Computed values

| Crystal | Symmetry | Functional | Remark | Result | expt. |
|---|---|---|---|---|---|
| ZnMnIrO<sub>6</sub> | P-31c, No. 163 | r2SCAN+U | - | gap slope with pressure -9.2 meV/GPa; calculated gap slope with log volume 1.35 eV; calculated least direct gap slope with log volume 1.12 eV; log moment slope with log volume 0.30; hydrostatic bulk modulus 147 GPa | - |
| Sr<sub>2</sub>Ca<sub>2</sub>As<sub>2</sub>O | I4/mmm, No. 139 | r2SCAN+rVV10 | - | gap slope with pressure -26.0 meV/GPa; calculated gap slope with log volume 1.53 eV; calculated least direct gap slope with log volume 1.86 eV; hydrostatic bulk modulus 58.9 GPa | - |
| delta-CsPbI3 | Pnma | r2SCAN+rVV10 | - | gap slope with pressure -24.2 meV/GPa; calculated gap slope with log volume 0.39 eV; calculated least direct gap slope with log volume 0.31 eV; hydrostatic bulk modulus 15.9 GPa | bulk modulus = 27.7 GPa (orthorhombic Pnma, 298 K, synchrotron XRD) |
| C<sub>7</sub>H<sub>6</sub>Cl<sub>4</sub>N<sub>2</sub>O<sub>2</sub> | Cc, No. 9 | r2SCAN+rVV10 | - | gap slope with pressure -54.1 meV/GPa; calculated gap slope with log volume 0.73 eV; calculated least direct gap slope with log volume 0.68 eV; hydrostatic bulk modulus 13.5 GPa | - |
| Ag<sub>2</sub>Zn(SCN)<sub>4</sub> | C2/c, No. 15 | r2SCAN | - | gap slope with pressure -5.5 meV/GPa; calculated gap slope with log volume 0.05 eV; calculated least direct gap slope with log volume -0.03 eV; hydrostatic bulk modulus 10.0 GPa | - |
| Sr<sub>4</sub>TiRuO<sub>8</sub> | Cmmm, No. 65 | r2SCAN | - | gap slope with pressure -18.7 meV/GPa; calculated gap slope with log volume 2.57 eV; calculated least direct gap slope with log volume 2.57 eV; log moment slope with log volume 0.16; hydrostatic bulk modulus 137 GPa | - |
| AuZrF<sub>6</sub> | P-1, No. 2 | r2SCAN+rVV10 | - | gap slope with pressure 1.4 meV/GPa; calculated gap slope with log volume -0.04 eV; calculated least direct gap slope with log volume 0.04 eV; log moment slope with log volume 0.02; hydrostatic bulk modulus 29.4 GPa | - |
| BaLa2(Te3O8)(TeO3)2 | C2/c | r2SCAN | - | gap slope with pressure -67.7 meV/GPa; calculated gap slope with log volume 3.22 eV; calculated least direct gap slope with log volume 2.89 eV; hydrostatic bulk modulus 47.5 GPa | - |
| LiTlNd2Mo4O16 | C2/c | r2SCAN | 4f levels left out | gap slope with pressure -171 meV/GPa; calculated gap slope with log volume 8.00 eV; calculated least direct gap slope with log volume 7.42 eV; hydrostatic bulk modulus 46.8 GPa | - |
| HgVTeO6 | C2/c | r2SCAN | - | gap slope with pressure -14.2 meV/GPa; calculated gap slope with log volume 0.69 eV; calculated least direct gap slope with log volume 0.75 eV; log moment slope with log volume 0.12; hydrostatic bulk modulus 48.4 GPa | - |
| SrCa<sub>3</sub>Mn<sub>3</sub>TiO<sub>12</sub> | Amm2, No. 38 | r2SCAN+U | - | gap slope with pressure 24.9 meV/GPa; calculated gap slope with log volume -4.83 eV; log moment slope with log volume 0.40; hydrostatic bulk modulus 194 GPa | - |
| C<sub>10</sub>H<sub>6</sub>Br<sub>4</sub>Cl<sub>2</sub>CoN<sub>2</sub> | P-4b2, No. 117 | r2SCAN+rVV10 | - | gap slope with pressure -29.7 meV/GPa; calculated gap slope with log volume 0.56 eV; calculated least direct gap slope with log volume 0.56 eV; log moment slope with log volume 0.02; hydrostatic bulk modulus 19.0 GPa | - |
| Sr<sub>2</sub>Cr<sub>3</sub>O<sub>8</sub> | P-1, No. 2 | r2SCAN+U | - | gap slope with pressure -3.8 meV/GPa; calculated gap slope with log volume 0.48 eV; calculated least direct gap slope with log volume -0.15 eV; log moment slope with log volume 0.45; hydrostatic bulk modulus 126 GPa | - |
| EuHfS<sub>3</sub> | Pnma, No. 62 | r2SCAN | - | gap slope with pressure 1.8 meV/GPa; calculated gap slope with log volume -0.14 eV; calculated least direct gap slope with log volume -0.14 eV; log moment slope with log volume 0.05; hydrostatic bulk modulus 76.1 GPa | - |
| Cs3CoCl5 | I4/mcm | r2SCAN+U+rVV10 | - | gap slope with pressure -56.3 meV/GPa; calculated gap slope with log volume 0.94 eV; calculated least direct gap slope with log volume 0.91 eV; log moment slope with log volume 0.00; hydrostatic bulk modulus 16.6 GPa | - |
| CuCoGaO<sub>4</sub> | Imma, No. 74 | r2SCAN+U | - | gap slope with pressure -4.9 meV/GPa; calculated gap slope with log volume 0.93 eV; calculated least direct gap slope with log volume 0.55 eV; log moment slope with log volume 0.24; hydrostatic bulk modulus 191 GPa | - |
| WMoS<sub>4</sub> | Cmm2, No. 35 | r2SCAN+rVV10 | - | gap slope with pressure -105 meV/GPa; calculated gap slope with log volume 3.86 eV; calculated least direct gap slope with log volume -0.13 eV; hydrostatic bulk modulus 36.8 GPa | - |
| LaSiF7 | P21/m | r2SCAN | - | gap slope with pressure 62.0 meV/GPa; calculated gap slope with log volume -4.99 eV; calculated least direct gap slope with log volume -4.99 eV; hydrostatic bulk modulus 80.5 GPa | - |
| C<sub>7</sub>H<sub>14</sub>INaO<sub>6</sub> | C222<sub>1</sub>, No. 20 | r2SCAN+rVV10 | - | gap slope with pressure 287 meV/GPa; calculated gap slope with log volume -3.22 eV; calculated least direct gap slope with log volume -3.32 eV; hydrostatic bulk modulus 11.2 GPa | - |
| Ba<sub>3</sub>CrN<sub>4</sub> | Pnma, No. 62 | r2SCAN | - | gap slope with pressure -8.2 meV/GPa; calculated gap slope with log volume 0.61 eV; calculated least direct gap slope with log volume 0.61 eV; hydrostatic bulk modulus 75.0 GPa | - |
| SrGeSe<sub>3</sub> | C2/m, No. 12 | r2SCAN+rVV10 | - | gap slope with pressure -1.4 meV/GPa; calculated gap slope with log volume 0.05 eV; calculated least direct gap slope with log volume 0.89 eV; hydrostatic bulk modulus 33.0 GPa | - |
| La<sub>2</sub>(C<sub>4</sub>O<sub>4</sub>)(SO<sub>4</sub>)<sub>2</sub>·4H<sub>2</sub>O | P2<sub>1</sub>/c, No. 14 | r2SCAN+rVV10 | - | gap slope with pressure -13.6 meV/GPa; calculated gap slope with log volume 0.58 eV; calculated least direct gap slope with log volume 0.58 eV; hydrostatic bulk modulus 42.7 GPa | - |
| AgCu<sub>3</sub>S<sub>2</sub> | Ibam, No. 72 | r2SCAN | - | gap slope with pressure -162 meV/GPa; calculated gap slope with log volume 8.02 eV; calculated least direct gap slope with log volume 11.3 eV; hydrostatic bulk modulus 49.5 GPa | - |
| CuGeO3 | P21/c | r2SCAN | - | gap slope with pressure 9.7 meV/GPa; calculated gap slope with log volume -1.73 eV; calculated least direct gap slope with log volume -2.03 eV; log moment slope with log volume -0.12; hydrostatic bulk modulus 178 GPa | CuGeO3 (Pmma): bulk modulus = 40 GPa (energy-dispersive synchrotron X-ray diffraction) |
| SnF<sub>3</sub> | C2/c, No. 15 | r2SCAN | - | gap slope with pressure 39.0 meV/GPa; calculated gap slope with log volume -0.51 eV; calculated least direct gap slope with log volume -0.51 eV; hydrostatic bulk modulus 13.0 GPa | - |
| BiPd2F11 | I4/mcm | r2SCAN | - | gap slope with pressure 10.0 meV/GPa; calculated gap slope with log volume -0.85 eV; calculated least direct gap slope with log volume -1.36 eV; hydrostatic bulk modulus 85.4 GPa | - |
| Zr<sub>2</sub>RhIrAs<sub>2</sub> | Pm, No. 6 | r2SCAN | - | gap slope with pressure 47.4 meV/GPa; calculated gap slope with log volume -7.80 eV; calculated least direct gap slope with log volume -7.80 eV; hydrostatic bulk modulus 164 GPa | - |
| C22H18Cu4I4N4S2 | P-1 | r2SCAN+rVV10 | - | gap slope with pressure -38.1 meV/GPa; calculated gap slope with log volume 0.43 eV; calculated least direct gap slope with log volume 0.35 eV; hydrostatic bulk modulus 11.3 GPa | - |
| InGaAsP | R3m, No. 160 | r2SCAN+rVV10 | - | gap slope with pressure 61.8 meV/GPa; calculated gap slope with log volume -4.35 eV; calculated least direct gap slope with log volume -4.35 eV; hydrostatic bulk modulus 70.3 GPa | - |